crystal & space group & case & theory & remark & result & measured \\
\hline
BaMgBi$_2$ & Imm2 & - & r2SCAN meta-GGA & - & mean atomic volume 34.9 Å³ per atom & - \\
Hf$_2$VTiN$_4$ & I4/mmm & - & PET-OMat-S (machine-learned potential) & not the ground state & modulus of rigidity (Hill average) 130.5 GPa; VRH Young's modulus 331.8 GPa; c$_{11}$ 500.6 GPa; c$_{12}$ 107.8 GPa; c$_{13}$ 106.8 GPa; c$_{33}$ 528.5 GPa & - \\
rhombohedral Sb & R-3m & at 2 GPa & DFT (PBEsol) & doubtful & average DOS within approximately ±0.2 eV of the Fermi level 0.112 states/eV per atom; direction-averaged Drude plasma frequency 3.031 eV; unscreened plasma energy in the basal plane 3.393 eV; direction-averaged resistivity scaling figure of merit (ρ$_{0λ}$) 55.03 10⁻¹⁶ Ω m²; ρ$_{0λ}$ within the basal plane 46.29 10⁻¹⁶ Ω m²; ρ$_{0λ}$ along c 88.42 10⁻¹⁶ Ω m² & - \\
α-alane (aluminum hydride) & - & at 5 gigapascals & LDA (VWN) & - & orientationally averaged effective hole mass (harmonic average) 0.898 m0 & - \\
potassium tantalate & Pm-3m & - & r2SCAN+rVV10 & - & heat of formation -2.98 eV atom⁻¹ & formation enthalpy -1408 kJ/mol (perovskite, powder, calorimetry) \\
BaPtBiAs & Cmcm & - & r2SCAN+rVV10 & - & heat of formation -0.85 eV atom⁻¹ & - \\
InAl$_2$P$_3$ & Pmm2 & -3.6% equibiaxial strain in (010) & DFT (PBE) & - & E$_{strained}$ − E$_{unstrained}$ 28.32 meV atom⁻¹; average in-plane stress (σ$_{xx}$ + σ$_{yy}$)/2 (tensile > 0) -5.661 GPa & - \\
orthorhombic HgPbAs6P8 & Pnma, No. 62 & temperature: 300 & Boltzmann equation in PET-MAD, on a structure that the potential relaxed and DFT didn't & - & fractional four-phonon scattering rate Γ$_4$/Γ$_{tot}$ of heat-carrying phonons at 300 K from the Boltzmann transport equation (BTE) using an ML interatomic potential 7 %; phonon mean-free-path at a normalised accumulated thermal conductivity of 0.5 at 300 K (Peierls–Boltzmann equation, ML interatomic potential) 13.9 nm; aa component of the lattice thermal conductivity tensor at 300 K (phonon Boltzmann equation, ML interatomic potential) 0.38 W m-1 K-1; BTE-calculated LTC along the b axis at 300 K using a machine-learning force field (MLFF) 1.98 W m-1 K-1; c-axis lattice thermal conductivity at 300 K from the Boltzmann transport equation with a machine-learned potential 0.33 W m-1 K-1 & - \\
NbRuRhAl & P4mm & - & DFT (PBEsol) & without LO-TO splitting & ω$_{max}$(Γ) 347 cm⁻¹ & - \\
K$_4$ZnAsP & R3m & - & DFT (PBE) & - & speed of sound (shear waves, polycrystal) 1.931 km s⁻¹; Debye temperature from elastic constants 194.3 K & - \\
AgMo3 & P4/mmm & - & PET-OMat-S (machine-learned potential) & - & minimum optical phonon frequency ω$_{min}$ at the Γ point (imaginary modes negative) 130.4 cm⁻¹ & - \\
Cs$_3$KF$_4$ & Pm-3m & - & DFT (PBEsol) & - & Debye temperature from elastic constants 189.7 K & - \\
ScSbSTe2 & R3m & sheet, 2 layers & PBE+D3(BJ) & - & cleaving energy 0.84 J/m2 & - \\
NbMoSiC & P-6m2 & - & DFT (PBEsol) & - & c$_{33}$ 314.9 GPa; c$_{44}$ 194.7 GPa; polycrystalline Poisson's ratio ν (Hill average) 0.296; longitudinal wave velocity of the polycrystalline aggregate 7.242 km s⁻¹; speed of sound (shear waves, polycrystal) 3.899 km s⁻¹; Debye temperature from elastic constants 549.8 K & - \\
Hg$_4$TeS$_3$ & P-43m & - & r2SCAN meta-GGA & - & formation energy referenced to the F-43m phases of HgTe and HgS 24.31 meV atom⁻¹ & - \\
rock-salt strontium sulfide & - & uniaxial ε_[111] = +3.6%, ε$_⊥$ = 0 & DFT-LDA & - & calculated minimum direct band gap 2.667 eV & unstrained SrS (NaCl structure, Fm-3m): smallest direct gap 4.83 eV (2 K, at X) \\